YAgMnCl6 [P-31c] by hybrid DFT (HSE06) => theoretical least direct gap 4.58 eV
C10H14 [P21/c] by hybrid DFT (HSE06) => theoretical least direct gap 4.94 eV, theoretical band gap with spin-orbit coupling 4.88 eV
C18H16CdN14O2 [P-1] by hybrid DFT (HSE06) => theoretical least direct gap 3.98 eV, theoretical band gap with spin-orbit coupling 3.98 eV
tetragonal SrWO4 by vdW-DF3-opt2 => theoretical least direct gap 4.38 eV
C5H13N3O5 [P21] by hybrid DFT (HSE06) => theoretical least direct gap 5.54 eV, theoretical band gap with spin-orbit coupling 5.54 eV
FePO4 [C2221] by hybrid DFT (HSE06) => theoretical least direct gap 4.31 eV
BaAgF4 [C2/c] by hybrid DFT (HSE06) => theoretical least direct gap 3.72 eV
K2RuH6 [Fm-3m] by hybrid DFT (HSE06) => theoretical least direct gap 2.62 eV
NH4GdP4O12 [C2/c] by DFT (r2SCAN) => theoretical least direct gap 5.13 eV
RbBrCl6 [C2/m] by r²SCAN+rVV10 => theoretical least direct gap 2.12 eV
CsUBS4 [P21/m] by hybrid DFT (HSE06) => theoretical least direct gap 2.12 eV
langasite-type Ca3Ga3TaSi2O14 by DFT (PBEsol) => theoretical least direct gap 4.12 eV
CrZrSbO6 [P42nm] by hybrid DFT (HSE06) => theoretical least direct gap 4.26 eV, theoretical band gap with spin-orbit coupling 4.26 eV
h-TmMnO3 by hybrid DFT (HSE06) (remark: 4f levels left out) => theoretical least direct gap 2.66 eV
Ge7Si9 [Pm] by hybrid DFT (HSE06) => theoretical least direct gap 1.15 eV, theoretical band gap with spin-orbit coupling 0.95 eV
KFeAlH6 [P312] by DFT (r2SCAN) => theoretical least direct gap 1.78 eV
Cs2PdI2Br2 [Pmm2] by r²SCAN+rVV10 => theoretical least direct gap 1.42 eV, theoretical band gap with spin-orbit coupling 1.24 eV
Rb6AuH2Cl3 [C2/m] by hybrid DFT (HSE06) => theoretical least direct gap 3.87 eV, theoretical band gap with spin-orbit coupling 3.73 eV, theoretical least direct gap with spin-orbit coupling 3.76 eV
Ca3Sc2(SeO3)6 [R-3c] by hybrid DFT (HSE06) => theoretical least direct gap 5.38 eV, theoretical band gap with spin-orbit coupling 5.38 eV
TlAuI3 [C2/m] by hybrid DFT (HSE06) => theoretical least direct gap 1.00 eV, theoretical band gap with spin-orbit coupling 0.89 eV, theoretical least direct gap with spin-orbit coupling 0.98 eV
Cs2HgSiTe4 [I-42m] by hybrid DFT (HSE06) => theoretical least direct gap 1.97 eV, theoretical band gap with spin-orbit coupling 1.37 eV
BiCrF6 [R-3] by hybrid DFT (HSE06) => theoretical least direct gap 5.26 eV, theoretical band gap with spin-orbit coupling 4.54 eV
PbBiO2I [Cmcm] by DFT (r2SCAN) => theoretical least direct gap 2.87 eV, theoretical band gap with spin-orbit coupling 2.07 eV; vs experiment: PbBiO2I (alloy, I4/mmm): band gap = 2.39 eV (optical absorption edge)
Sr3CoSb2O9 [C2/m] by hybrid DFT (HSE06) => theoretical least direct gap 2.32 eV, theoretical band gap with spin-orbit coupling 2.32 eV